Calculated properties

DFT-HSE06 run on stannite-type Cu2ZnGeS4 finished: theoretical maximum gap around the Fermi energy = 1.702 eV, theoretical occupied-unoccupied gap = 1.702 eV; vs lab value: band gap = 2.25 eV (stannite, 300 K, direct)
DFT-HSE06 run on alpha-CuGaO2, substitutional Rh impurity at the Cu site, 14.3% Rh (remark: doubtful) finished: theoretical maximum gap around the Fermi energy = 1.012 eV; vs lab value: undoped CuGaO2 (R-3m): band gap = 2.55 eV (powder, optical absorption)
r2SCAN+D4 run on Ga2Te5 in I4/m finished: theoretical maximum gap around the Fermi energy = 1.222 eV, theoretical occupied-unoccupied gap = 1.222 eV; vs lab value: Ga2Te5 (I4/m): smallest direct gap = 1.36 eV (film, optical absorption corrected for scattering)
r2SCAN+D3(BJ) run on monoclinic La2WO6 in P21/c, no. 14, substitutional N impurity at the O site (site 2 of 3), 1 in 24 finished: theoretical maximum gap around the Fermi energy = 1.858 eV, theoretical occupied-unoccupied gap = 1.858 eV
DFT-r2SCAN run on monoclinic ordered Sc0.125In0.375Ga0.5N in Pm, no. 6, substitutional O impurity at the N site (site 8 of 8), 1 in 16 finished: theoretical maximum gap around the Fermi energy = 0.707 eV, theoretical occupied-unoccupied gap = 0.000 eV
r2SCAN+rVV10 run on orthorhombic OsCl4 in Cmmm, no. 65, substitutional Sb impurity at the Os site, 1 in 6 (remark: doubtful) finished: theoretical maximum gap around the Fermi energy = 0.307 eV
HSE06+D3(BJ) run on monoclinic AgNCO in P21/m, no. 11, substitutional Br impurity at the O site, 1 in 8 finished: theoretical maximum gap around the Fermi energy = 2.561 eV, theoretical occupied-unoccupied gap = 0.701 eV, total spin magnetic moment of the cell = 1 μB, maximum spin magnetic moment on a single atom = 0.270 μB
DFT-r2SCAN run on rhombohedral ordered K0.8Na0.2At in R-3m, no. 166, neutral K monovacancy (site 2 of 2), 30-atom cell finished: theoretical maximum gap around the Fermi energy = 3.412 eV, theoretical occupied-unoccupied gap = 0.000 eV
DFT-HSE06 run on Ga4P3As in Cc, Si substituting for P (site 1 of 3), 1 in 12 (remark: doubtful: differences from other cells or methods may come from unequal k-meshes, smearings or other settings) finished: theoretical maximum gap around the Fermi energy = 1.361 eV; vs lab value: GaP0.75As0.25 (alloy, F-43m): band gap = 2.12 eV (300 K, indirect, single-crystal epitaxial film, optical measurement)
DFT-HSE06 run on CsAsH2 in Cm finished: theoretical maximum gap around the Fermi energy = 2.699 eV, theoretical occupied-unoccupied gap = 2.699 eV
PBE0-1/3 run on 2H delafossite CuAlO2 finished: theoretical maximum gap around the Fermi energy = 5.206 eV, theoretical occupied-unoccupied gap = 5.206 eV
DFT-HSE06 run on trigonal Ge6SSeTe4 in P3m1, no. 156, substitutional Sn impurity at the Ge site (site 3 of 6), 16.7% Sn finished: theoretical maximum gap around the Fermi energy = 0.381 eV, theoretical occupied-unoccupied gap = 0.381 eV
DFT-PBEsol run on BiSeO in I4/mmm, P substituting for O, 1 in 10 finished: theoretical maximum gap around the Fermi energy = 0.270 eV, theoretical occupied-unoccupied gap = 0.000 eV
DFT-HSE06 run on Al6N3P2As in Pm, Sn substituting for As, 1 in 4 finished: theoretical maximum gap around the Fermi energy = 0.427 eV, theoretical occupied-unoccupied gap = 0.000 eV
DFT-HSE06 run on rhombohedral Zn7S2Te5 in R3m, no. 160 finished: theoretical maximum gap around the Fermi energy = 1.272 eV, theoretical occupied-unoccupied gap = 1.272 eV
DFT (LDA) run on In2STe2 in Cm, neutral S-on-Te antisite, 35-atom cell finished: theoretical maximum gap around the Fermi energy = 0.931 eV, theoretical occupied-unoccupied gap = 0.931 eV